Computed values

r²SCAN+rVV10 predicts that SiTe (space group Cmc21, no. 36) (at 600 K) has an a-axis lattice thermal conductivity of 5.8 W/(m·K), a κph ∥ b of 0.69 W/(m·K) and a phonon thermal conductivity parallel to c of 6.3 W/(m·K).
DFT-r2SCAN gives LiCa2IrO6 (lithium calcium iridium oxide) (space group P21/c, no. 14) a cohesive energy with SOC of 4.94 eV/atom.
HSEsol+SOC predicts that chalcopyrite-type ZnGeP2 (+0.5% biaxial strain in the (110) plane) has a mean atomic volume of 19.7 A^3/atom. Experiment gives unstrained ZnGeP2 (I-42d) a volume of 20.05 Å³/atom (diffraction).
r²SCAN+rVV10 gives GeTaSe4 (space group C2/m, no. 12) a layer-to-layer distance in the crystal of 6.03 Å and a minimum interatomic separation between neighbouring layers of 3.64 Å.
r²SCAN+U predicts that Sr6FeTi3O14 (strontium iron titanium oxide) (space group P4mm, no. 99) has a bulk modulus B of 150 GPa.
DFT-r2SCAN gives Mg2Pt4Cu2B (magnesium platinum copper boride) (space group I4/mmm, no. 139) a principal EFG component Vzz at the Mg site of -0.93 ×10²¹ V/m², a (Vxx − Vyy)/Vzz at the Mg site of 0.00, a magnitude of e²qQ/h at the Mg site of 4.47 MHz, a highest ν_NQR(Mg) of 1.34 MHz and a (Vxx − Vyy)/Vzz at the Cu site of 0.00.
DFT-r2SCAN predicts that MgZr2O5 (space group Cmcm) (at 300 K) has a median heat-carrier MFP of 73 nm, a median speed of heat-carrying phonons of 3.6 km s⁻¹ and a median phonon lifetime (heat-carrying modes) of 19 ps.
r²SCAN+U+rVV10 shifted to the HSE06 gap gives KAgFe2Br8 (potassium silver iron bromide) (space group P-3, no. 147) a n∞ of 2.04, a high-frequency relative permittivity of 4.15, a refractive index at 589 nm of 2.28, a static electronic birefringence of 0.025, a double refraction for 589 nm light of 0.082 and an E_onset (direct absorption, α = 1/μm) of 2.44 eV.
r²SCAN+rVV10 predicts that BiMnSe2Br (space group Pnma, no. 62) (at 300 K) has a phonon frequency below which 50% of the heat is carried of 29 1/cm and a phonon frequency below which 90% of the heat is carried of 111 1/cm.
r²SCAN+rVV10 with HSE06 band edges gives interstitial H in Ga2TeSe4 (space group I4/m) a 0–0 transition energy for hole capture starting from charge state 0 of 1.34 eV, a Franck-Condon shift dFC for capture of a hole by a center of charge 0 of 0.59 eV, an average phonon energy for hole capture in charge state 0 of 16 meV, a Huang–Rhys factor S (lower bound, hole capture, q = 0) of 38.1, a classical activation energy for non-radiative capture of a hole by the defect with charge 0 of 0.23 eV and a luminescence peak if a centre of charge 0 captures a hole radiatively of 0.74 eV.
DFT-HSE06 gives a hydrogen interstitial (H(i)) in YBS3O12 (space group C2/c, no. 15) a transition level (1-/1+) above Ev of 4.38 eV and a transition level (1-/1+) below Ec of 3.18 eV.
DFT-HSE06 predicts that YCu3O6 (yttrium copper oxide) (space group C2/m, no. 12) has a computed minimum direct band gap of 2.66 eV.
DFT-r2SCAN gives Hf2WAl intermetallic (space group P4/mmm, no. 123) a principal EFG component Vzz at the Al site of -0.66 ×10²¹ V/m², a (Vxx − Vyy)/Vzz at the Al site of 0.00, a magnitude of e²qQ/h at the Al site of 2.34 MHz and a highest ν_NQR(Al) of 0.703 MHz.
DFT-r2SCAN gives LaGaN2 (lanthanum gallium nitride) (space group Pna21, no. 33) (remark: without LO-TO splitting) a highest Γ-point phonon frequency of 672 1/cm.
DFT-r2SCAN predicts that Ni5Zn2Ge (nickel zinc germanide) (space group I4/mmm, no. 139) has a crystallographic density Dx of 9.11 g/cc, an energy relative to competing phases of 35 meV/atom, a cohesive energy (E_coh) of 3.97 eV/atom and an electronic density of states at the Fermi level N(EF) of 0.53 per eV per atom.
DFT-HSE06 gives zirconium on the scandium site (ZrSc) in Sc11Nb3O24 (scandium niobium oxide) (space group P1, no. 1) (site 1a at 0.18 0.36 0.88) a donor level (0/1+) above Ev of 3.85 eV and a donor level (0/1+) below Ec of 0.94 eV.